Calculated properties

SevenNet-l3i5 (machine-learned potential) run on Pt2Te (P63/mmc) finished: average volume per atom = 20 Å³ per atom
r²SCAN run on Rh-Mg compound Rh5Mg (Cmmm) finished: average volume per atom = 14 Å³ per atom
GGA-PBEsol run on 1T-titanium disulphide finished: average volume per atom = 18 Å³ per atom; vs experimental value: volume = 18.96 Å³/atom (diffraction)
r2SCAN+rVV10 run on Y2GaP3 (yttrium gallium phosphide) (P3m1) finished: average volume per atom = 22 Å³ per atom